Crystal; Space group; Case; Functional; Remark; Result; measured
Sr2PN3; Cmce; at 300 K; r2SCAN; -; "phonon frequency at which cumulative κ_lat reaches 50% of the total 58 cm-1; phonon frequency at which cumulative κ_lat reaches 90% of the total 226 cm-1"; -
calcium nickel iridium antimonide Ca2Ni4IrSb3; P-4m2; -; r2SCAN; -; "μ0M 0.073 T; Fermi-level spin polarization -20 %"; -
intermetallic Zn2GaAl; R3m; -; G0W0 from r2SCAN; -; "hot-electron lifetime at 2 eV (G0W0) 14.0 fs; G0W0 electron inelastic mean free path at 2 eV 21.6 nm; G0W0 electron inelastic mean free path at 5 eV 4.6 nm; inelastic lifetime τ of 2 eV holes in the G0W0 approximation 13.5 fs; G0W0 hole inelastic mean free path at 2 eV 17.3 nm"; -
monolayer ZrS2 on TaN(100); -; -; r2SCAN+rVV10; -; "unrelaxed work of separation W_sep 2.146 J/m²; interlayer distance 2.488 Å; contact work function 3.133 eV; change in E_vac after adding the 2D layer 2.064 eV"; -
CaCO3; Cmcm; -; r2SCAN; -; cell volume per atom 14.6 A^3/atom; CaCO3 (R-3c): volume = 12.20 Å³/atom (diffraction)
lanthanum magnesium nickel silicide LaMgNiSi2; I-4m2; -; r2SCAN; -; "mean atoms-in-molecules (AIM) charge on La 1.44 e; mean atoms-in-molecules (AIM) charge on Mg 1.56 e; mean atoms-in-molecules (AIM) charge on Ni -0.55 e; mean atoms-in-molecules (AIM) charge on Si -1.23 e"; -
K2Li2SeTe; P4mm; -1.2% uniaxial strain along [110]; PBEsol; -; calculated minimum direct band gap 2.373 eV; -
rubidium potassium silver bromide RbKAg2Br4; I222; -; r2SCAN+rVV10; -; heat of formation -1.17 eV/atom; -
MoFe3Si2; P4/mmm; -0.8% uniaxial strain along [001]; HSE06; -; lowest ω_opt(Γ) (< 0 if imaginary) 142.1 cm-1; -
KVSi2O6; Pnma; -; r2SCAN+U+rVV10; -; "mass per unit volume 2.83 g/cm3; decomposition energy (negative if stable) 91 meV per atom"; -
Al substituting for Si at the PtSi(110)/Si(111) interface; -; 1.3×10¹⁴ per cm²; HSE06; "an idealized interface; the same calculation in r2SCAN failed its lab check"; "E(Si site, interior of Si) − E(main interface site) 2.05 eV; E_rel (substitutional, Si atomic layer 3, main interface site = 0) 1.67 eV; relative energy E_rel at the silicon site in the 1st atomic plane of PtSi (main interface site taken as zero) 0.05 eV; energy relative to the main interface site (Si site, third atomic layer of PtSi) 0.00 eV; energy change on moving the impurity from the main interface site to the Si site in the bulk of PtSi -0.17 eV"; -
cadmium nickel gold nitride CdNi2AuN; P4/mmm; -; AM05; -; cell volume per atom 12.9 A^3/atom; -
Zr5Ni4Al; P4/m; -; r2SCAN; -; heat of formation -0.47 eV/atom; -
intermetallic Zr2Fe3Ga; P63/mmc; -; r2SCAN; -; cell volume per atom 15.2 A^3/atom; -
erbium nickel boride ErNiB4; Pbam; -; r2SCAN; -; "orbital-resolved DOS at EF for Er 5d (eV⁻¹ per Er atom) 0.31; orbital-resolved DOS at EF for Ni 3d (eV⁻¹ per Ni atom) 0.68; orbital-resolved DOS at EF for B 2p (eV⁻¹ per B atom) 0.16"; -
Mg7SiN6; Ibam; at 300 K; r2SCAN; -; "lattice thermal conductivity along the a axis within a single 100 nm grain 5.8 W m⁻¹ K⁻¹; intragrain lattice thermal conductivity along b for a grain size of 100 nm 5.7 W m⁻¹ K⁻¹; lattice thermal conductivity along the c axis within a single 100 nm grain 4.9 W m⁻¹ K⁻¹"; -
LiBaSb; P63/mmc; temperature: 300, mass of: Li, mass: 28.0; Boltzmann equation in r2SCAN+rVV10, with Li's mass set to 28; -; "Tr(κph)/3 at room temperature from the phonon Boltzmann equation at the r2SCAN level, with one atomic species assigned a different mass 2.68 W m⁻¹ K⁻¹; maximum directional κL at room temperature from the r2SCAN phonon Boltzmann transport equation with one element's mass modified 2.79 W m⁻¹ K⁻¹; lattice thermal conductivity along the least conductive direction at room temperature (BTE, r2SCAN, one element's atomic mass modified) 2.46 W m⁻¹ K⁻¹; κL,max/κL,min at room temperature (r²SCAN, BTE, mass of one element modified) 1.13; isotopically pure average lattice thermal conductivity at room temperature (r2SCAN, BTE, one element's mass changed) 2.71 W m⁻¹ K⁻¹; mean fractional linewidth ⟨Γ/ω⟩ at room temperature from the phonon BTE (r2SCAN, one element assigned a different mass) 1.56 %"; -
Na2NiZr(P2O7)2; P1; -; HSE06; -; calculated Eg 5.60 eV; -
Ca2LaGeS4Cl3; Cmc21; (110) surface; r2SCAN; -; γ_surf 0.30 J/m²; -
KBa2PaS5; Immm; -; r2SCAN+rVV10; -; heat of formation -2.06 eV/atom; -
bismuth rhodium telluride BiRhTe; P213; temperature: 300; Boltzmann equation in r2SCAN; -; "BTE-calculated mean phonon thermal conductivity κph at room temperature using the r²SCAN functional 9.63 W m⁻¹ K⁻¹; smallest principal value of the lattice thermal conductivity tensor at room temperature from the Boltzmann transport equation with r²SCAN 9.63 W m⁻¹ K⁻¹; κL anisotropy (max/min) at room temperature from the r²SCAN phonon BTE 1.00; mean phonon Γ/ω at room temperature (r2SCAN BTE) 0.40 %; off-diagonal fraction κOD/κL at room temperature (BTE, r2SCAN) 0.81 %"; -
η-Cu2In(21-31) surface; -; outermost layer In, subsurface Cu; r2SCAN; -; E_vac − EF 4.31 eV; -
iridium telluride IrTe2; C2; -; r2SCAN+rVV10; -; "CIELAB lightness 74; CIELAB red-green coordinate a* 1; CIE b* -3; CIELAB chroma C* 3"; -
intermetallic LaPt2Sn2; P21/m; -; r2SCAN; -; density of states at the Fermi level with spin-orbit coupling 0.47 per eV per atom; -
manganese titanium tungsten oxide MnTiWO6; P-31c; -; r2SCAN+U; -; "convex hull distance ΔE_hull 61 meV per atom; mass per unit volume 6.19 g/cm3"; -
intermetallic BaPdNiGa(11-20) surface; R3m; 4.3 Å film; MGGAC; doubtful; near-Fermi-level density of states (DOS, window half-width ≈ 0.2 eV) 0.694 states/eV per atom; -
zirconium tungsten molybdenum carbide ZrW2MoC4; C2/m; -; MACE-MPA-0 (machine-learned potential); -; heat of formation -0.15 eV/atom; -
lanthanum zinc titanium oxide La2ZnTiO6; P21/c; at 300 K; r2SCAN; -; "cubic anharmonic force as a percentage of the harmonic force at classical thermal displacements 15; four-phonon percentage of the total scattering rate of heat-carrying phonons 6; coherences' conductivity κC as a percentage of total lattice thermal conductivity 16"; -
CuPdO2; Pmmm; -; r2SCAN; -; mean Cu spin moment together with the spin it induces in its surroundings 0.76 μ_B; -
calcium aluminum phosphide Ca3Al2P4; C2/c; antisite P on the Al sublattice; r2SCAN with HSE06 band edges; further charges may be stable; "zero-phonon line for electron capture in charge state +2 1.14 eV; Franck–Condon shift for electron capture at charge +2 0.45 eV; mean energy of the phonons coupled to electron capture by a center of charge +2 29 meV; Huang–Rhys factor (lower bound) for electron capture in the +2 charge state 15.2; classical electron capture barrier for charge state +2 0.27 eV; vertical emission energy for radiative electron capture by the +2 state 0.69 eV"; -
lithium niobium oxide Li3NbO4; I-43m; -; MGGAC; -; "photon energy at which the absorption coefficient reaches 10 μm⁻¹ 5.183 eV; reflectance at 589 nm 11.58 %; index of refraction at 589 nm 2.032; imaginary part of the refractive index at 589 nm 0.000; index of refraction at 193 nm 1.981; imaginary part of the refractive index at 193 nm 1.437"; -
intermetallic YPd3Cu2; P6/mmm; -; r2SCAN; -; "real part of the dielectric function at 633 nm -5.3; imaginary part of the dielectric constant at a wavelength of 633 nm 24"; -